Calculated properties

HSE gives KBe2CrF8 (R-3) a max abs(m) in Cr atomic spheres of 2.44 Bohr magnetons.

HSE predicts that Ca2MgCr2O8·2H2O (P-1) has a max abs(m) in Cr atomic spheres of 0.77 Bohr magnetons.

As measured, FeBr2 (P-3m1) has an ordered moment of 3.9 μB (for Fe). HSE gives iron(II) bromide (C2/m) a max abs(m) in Fe atomic spheres of 3.65 Bohr magnetons.

HSE gives Bi4CoFe3O8(AsO4)4 (P-1) a max abs(m) in Fe atomic spheres of 4.02 Bohr magnetons, a max abs(m) in Co atomic spheres of 2.13 Bohr magnetons and a max abs(m) in O atomic spheres of 0.12 Bohr magnetons.

HSE predicts that NaBaFeH6 (F-43m) has a max abs(m) in Fe atomic spheres of 0.87 Bohr magnetons.

HSE gives Ca3CmTi4O12 (Pm) a largest absolute value of the integrated magnetization in a Cm atomic sphere of 6.43 Bohr magnetons and a max abs(m) in Ti atomic spheres of 0.19 Bohr magnetons.

HSE gives Cs2KV3F12 (P-1) a max abs(m) in V atomic spheres of 1.52 Bohr magnetons.

HSE predicts that UMo2O8 (Pban) has a max abs(m) in U atomic spheres of 0.89 Bohr magnetons and a max abs(m) in Mo atomic spheres of 0.13 Bohr magnetons.